Computed values

When NaNCO (space group R3m, #160) (external pressure of 5 GPa) is calculated with r2SCAN, the volume per atom is 12 A^3/atom. When NaNCO (R3m) at ambient pressure is measured, the volume is 13.93 Å³/atom (diffraction).
We ran r2SCAN+rVV10 on CsBaNb2Se6 (space group P-6m2, #187) and found that its volume per atom is 28 A^3/atom.
We ran r2SCAN on AlB2-type ScB2 (space group P6/mmm, #191) (external pressure of 1.5 GPa) and found that its volume per atom is 10 A^3/atom. In the lab, ScB2 (P6/mmm) at ambient pressure shows a volume of 10.08 Å³/atom (diffraction).
When La3NiSb4Te2 (space group P4/nmm, #129) is calculated with r2SCAN, the volume per atom is 29 A^3/atom.
When BaCu2S2 (space group I4/mmm, #139) is calculated with MACE-MPA-0 (machine-learned potential), the volume per atom is 20 A^3/atom. In experiments on BaCu2S2 (Pnma), the volume is 19.51 Å³/atom (diffraction).
When Li2TlSb (space group Fm-3m, #225) is calculated with r2SCAN, the volume per atom is 22 A^3/atom.
When V2BP (space group P6_3/mmc, #194) is calculated with r2SCAN, the volume per atom is 11 A^3/atom.
When KCu2As2 (space group I4/mmm, #139) is calculated with rev-vdW-DF2, the volume per atom is 19 A^3/atom.